First-principles data

| Compound | Symmetry | expt. | Method | Result |
|---|---|---|---|---|
| titanium iron germanide (TiFeGe) | Pnma | - | r²SCAN | elastic shear modulus 78.5 GPa; Young modulus 199 GPa; Poisson's ratio ν 0.27; D_calc 6.83 g/cm^3; bulk modulus B 142 GPa; AU 1.3 |
| titanium vanadium iron carbide (Ti5V2FeC8) | I4/mmm | - | r²SCAN | elastic shear modulus 202 GPa; Young modulus 488 GPa |
| yttrium iridium platinum silicide (Y2Ir3PtSi4) | P-4m2 | - | r²SCAN | elastic shear modulus 73.7 GPa; Young modulus 196 GPa; Poisson's ratio ν 0.33; D_calc 10.6 g/cm^3; bulk modulus B 188 GPa; AU 0.04 |
| calcium titanium tungsten oxide (Ca2TiWO6) | P-1 | - | r2SCAN+U | elastic shear modulus 69.7 GPa; Young modulus 186 GPa; Poisson's ratio ν 0.33; D_calc 5.79 g/cm^3; bulk modulus B 181 GPa; AU 1.5 |
| LiH3As2O7 | C2/m | - | r²SCAN | elastic shear modulus 25 GPa; Young modulus 64 GPa |
| Ta-Nb-Ir compound TaNbIr | Cmmm | - | r²SCAN | elastic shear modulus 120 GPa; Young modulus 311 GPa |
| LiGaSi | F-43m | - | r²SCAN | elastic shear modulus 55.6 GPa; Young modulus 130 GPa; Poisson's ratio ν 0.17; D_calc 3.51 g/cm^3; bulk modulus B 66.2 GPa; AU 0.16 |
| barium nickel germanide (BaNiGe3) | I4mm | - | r²SCAN | elastic shear modulus 46.3 GPa; Young modulus 116 GPa; Poisson's ratio ν 0.25; D_calc 6.78 g/cm^3; bulk modulus B 76.6 GPa; AU 0.08 |
| Pd5InSe | P4/mmm | - | r²SCAN | elastic shear modulus 40.9 GPa; Young modulus 112 GPa; Poisson's ratio ν 0.37; D_calc 10.4 g/cm^3; bulk modulus B 145 GPa; AU 0.54 |
| Ba7Fe7F34 | C2/m | - | r2SCAN+U | elastic shear modulus 25.1 GPa; Young modulus 65.7 GPa; Poisson's ratio ν 0.31; D_calc 4.54 g/cm^3; bulk modulus B 57.0 GPa; AU 0.16 |
| tin telluride (Sn3Te4) | R-3m | - | r2SCAN+rVV10 | elastic shear modulus 10 GPa; Young modulus 27 GPa |
| Sr-Pt-In compound Sr3PtIn | C2/m | - | r²SCAN | elastic shear modulus 12.8 GPa; Young modulus 33.3 GPa; Poisson's ratio ν 0.30; D_calc 5.37 g/cm^3; bulk modulus B 28.5 GPa; AU 0.83 |
| Mg-Ag-Zn compound MgAg3Zn3 | P6_3/m | - | r²SCAN | elastic shear modulus 25.5 GPa; Young modulus 70.1 GPa; Poisson's ratio ν 0.37; D_calc 8.09 g/cm^3; bulk modulus B 92.2 GPa; AU 0.37 |
| Sc2Zr2Mn3Ni3Ru2 | P-6m2 | - | r²SCAN | elastic shear modulus 66 GPa; Young modulus 170 GPa |
| Cu-Sn compound Cu3Sn | P6_3/mmc | Cu3Sn (Cmcm): Young's modulus = 123.2 GPa (by the pulse-echo method); Cu3Sn (Pmmn): shear modulus = 46.7 GPa (ultrasonic pulse-echo) | r²SCAN | elastic shear modulus 45 GPa; Young modulus 119 GPa |
| Rh-Ga-Al compound RhGa4Al | I4/mcm | - | r²SCAN | elastic shear modulus 31.9 GPa; Young modulus 86.7 GPa; Poisson's ratio ν 0.36; D_calc 6.87 g/cm^3; bulk modulus B 99.0 GPa; AU 2.2 |